beta-zirconium nitride bromide by HSE06 => calculated band gap Eg 2.39 eV
ZnBeS2 [R3m, rhombohedral] by HSE06@PBE => calculated band gap Eg 3.89 eV
scandium oxysulfide (Sc2O2S) [P-3m1, trigonal] by HSE06 => calculated band gap Eg 3.19 eV
Ca2SiSe4 [Fd-3m, cubic] by HSE06 => calculated band gap Eg 0.91 eV
aluminum antimonide (AlSb) by LDA => calculated band gap Eg 1.12 eV [measured: band gap 1.6 eV (zincblende, 0 K)]
HfZrO4 [Pc] by PBEsol => calculated band gap Eg 3.93 eV
Pt4Se3Br2 [C2/c, monoclinic] by HSE06 => calculated band gap Eg 1.46 eV
rock salt cesium fluoride [Fm-3m, cubic] by LDA => calculated band gap Eg 5.39 eV [measured: band gap 9.8 eV (single crystal, direct)]
table salt (NaCl), 8 GPa by HSE06@PBE => calculated band gap Eg 7.44 eV [measured: NaCl (Fm-3m) at ambient pressure: band gap 8.6 eV (298 K)]
spinel tin(IV) nitride, 6 GPa by PBE0@PBE => calculated band gap Eg 2.54 eV [measured: Sn3N4 (γ, spinel, Fd-3m) at ambient pressure: band gap 1.6 eV (direct, approximate)]
ordered Mg0.5Zn0.5O [P3m1, trigonal], (0001) biaxial strain, ε = +0.75% by HSE06@PBE => calculated band gap Eg 3.59 eV [measured: Mg0.5Zn0.5O (alloy): band gap 4.5 eV (film)]
rock salt indium monotelluride, 3 GPa by WC+SOC => calculated band gap Eg 0.00 eV [measured: InTe (tetragonal TlSe-type, I4/mcm) at ambient pressure: band gap 0.4 eV (77 K, scanning tunnelling spectroscopy)]